Crystal & Space group & Case & Theory & Calculated energy gap [eV] & measured \\
\hline
monoclinic CsSnFBr$_{2}$ & P2$_{1}$/m & at 1.5 GPa & HSE03+SOC & 3.4 & - \\
ZrCo12B6 & R-3m & - & r2SCAN & 0.0 & - \\
tetragonal Cs$_{2}$CaNb$_{2}$O$_{7}$ & I4/mmm & - & r2SCAN & 1.9 & - \\
orthorhombic MnFePtPd & Imm2 & - & optB88-vdW & 0.0 & - \\
Hf2GaAl3 & R-3m & - & MS2 & 0.0 & - \\
tetragonal PN$_{4}$H$_{8}$I & P4/nbm & - & HSE06 & 5.2 & - \\
MgFePt2 & P4/mmm & +1% biaxial strain in the (001) plane, other dimensions held & PBEsol+DMFT & 0.0 & - \\
monoclinic SrLa$_{2}$TeO$_{7}$ & P2$_{1}$/c & - & HSE06 & 4.8 & - \\
tetragonal HgAl$_{2}$SiAs$_{4}$ & I$\bar{4}$ & - & G0W0 with spin-orbit coupling & 1.5 & - \\
orthorhombic FrAuSe (100) surface & Cmcm & 10.9 Å film & r2SCAN+D4 & 2.0 & - \\
LiAlTe2 & I4/mcm & - & HSE06 & 1.9 & - \\
Sr2AuN & R-3m & - & HSE06 & 1.2 & - \\
MoMnAs & P-43m & +1.5% uniaxial strain along [110] & HSE06 & 0.0 & - \\
orthorhombic Mo$_{2}$Co$_{5}$Rh & Amm2 & - & r2SCAN & 0.0 & - \\
orthorhombic Ti$_{6}$CoIr$_{5}$ & Cmmm & - & r2SCAN & 0.0 & - \\
pseudobrookite-type Sc$_{2}$TiO$_{5}$ & - & - & DD-r2SCANH & 5.8 & - \\
monoclinic Sr$_{5}$SnS$_{6}$ & C2/m & - & HSE06 & 2.8 & - \\
cubic RbBaCoH$_{6}$ & F$\bar{4}$3m & - & HSE06 & 4.2 & - \\
monoclinic Zn$_{3}$(TeO$_{3}$)$_{2}$Cl$_{2}$ & C2/m & - & HSE06 & 4.1 & - \\
orthorhombic Zr$_{3}$AlC & Cmcm & - & HSE06 & 0.0 & - \\
YAgMgF6 & P42nm & - & r2SCAN & 3.4 & - \\
monoclinic InGa$_{3}$N$_{4}$ & Cm & - & HSE06 & 2.2 & InGa3N4 (alloy, P63mc): band gap = 2.55 eV (film, 105 nm, 295 K, optical transmission) \\
tetragonal Zr$_{2}$Si & I4/mcm & - & LDA & 0.0 & band gap = 0 eV (tetragonal, metallic, no gap) \\
cubic NaBaHfNbO$_{6}$ & F$\bar{4}$3m & - & mBJ & 3.5 & - \\